Computed values

Sr2FeO4 (space group P21/c) was studied in r²SCAN+U, where its effective electron mass at 8° to the ab-plane normal equals 11 m_0 and its electron effective mass me* along the b direction equals 49 m_0.
Sb2Se2S (space group R-3m) (no spin) was studied in HSE06+D3, where its calculated minimum vertical gap between the valence and conduction bands equals 0.11 eV and its volumetric mass density equals 5.81 g/cm³. Measurements on Sb2Se2S (alloy, Pnma) find a band gap of 1.25 eV (nanostructure, optical absorption).
Within r²SCAN shifted to the HSE06 gap, Cs3NdNb2O8 (space group P-3m1) (remark: 4f levels left out) is found to have a photon energy at which the direct absorption coefficient reaches 1 μm⁻¹ of 5.93 eV, a calculated blueshift of the absorption onset from the bandgap of 0.09 eV, a photon energy at which the direct absorption coefficient reaches 10 μm⁻¹ of 6.35 eV, a linear absorption coefficient (direct transitions, 589 nm) of 0.00 per μm and an ideal solar conversion efficiency of a 0.5 micron thick PV cell without phonon-assisted absorption of 0.0 %.
Within HSE06 + SOC, the Cd0.8125Mg0.1875S0.0625Te0.9375/Mg0.5Cd0.5Te interface, pseudomorphic on CdTe(001) is found to have a ΔEc (Mg0.5Cd0.5Te relative to Cd0.8125Mg0.1875S0.0625Te0.9375) of 0.392 eV, a ΔEv (Cd0.8125Mg0.1875S0.0625Te0.9375 relative to Mg0.5Cd0.5Te) of 0.203 eV, a calculated Eg(Cd0.8125Mg0.1875S0.0625Te0.9375) of 1.454 eV and a calculated Eg(Cd0.5Mg0.5Te) of 2.049 eV.
Within r2SCAN, Rb2ZrTe3 (space group P21/c) is found to have a calculated band-gap energy of 0.60 eV.
Within HSE06 + SOC, electron transport in Ag2MgGeS4 (space group I-4) is found to have a peak τ-scaled power factor σS²/τ at 300 K of 1.9 ×10¹⁰ W/(m K² s), a peak τ-scaled power factor σS²/τ at 600 K of 5.2 ×10¹⁰ W/(m K² s) and a peak τ-scaled power factor σS²/τ at 900 K of 13 ×10¹⁰ W/(m K² s).
YAu2Al2 (space group I4/mmm) was studied in r2SCAN, where its volume equals 19.6 A^3/atom.
Within r²SCAN+U, NiTa2Te2O10 (space group P-1) is found to have a calculated minimum vertical gap between the valence and conduction bands of 3.47 eV and a calculated Eg (with SOC) of 3.40 eV.
C8H6CuN8 (space group C2/c) was studied in HSE06, where its calculated minimum vertical gap between the valence and conduction bands equals 3.71 eV.
Within r²SCAN+U, Li5Ni7O12 (space group C2) is found to have a paramagnetic Curie–Weiss temperature of -127 K.
Ra2PdH6 (space group Cmce) was studied in r2SCAN, where its electron effective mass mn* (density of states) equals 1.1 m_0, its effective density of states in the conduction band at 300 K equals 3.1e+19 per cm³, its splitting between the lowest and second-lowest conduction bands equals 0.00 eV, its valence-band hole effective mass equals 0.95 m_0, its hole density-of-states effective mass equals 10 m_0 and its VB effective density of states at 300 K equals 8.2e+20 per cm³.
Within r²SCAN with HSE06 band edges, Mo on the In site in Bi3InMo2O12 (space group C2/c) is found to have a number of unpaired electrons in the +3 charge state of 0.00, a number of unpaired electrons in the +2 charge state of 1, a number of unpaired electrons in the +1 charge state of 2 and a number of unpaired electrons in the 0 charge state of 3.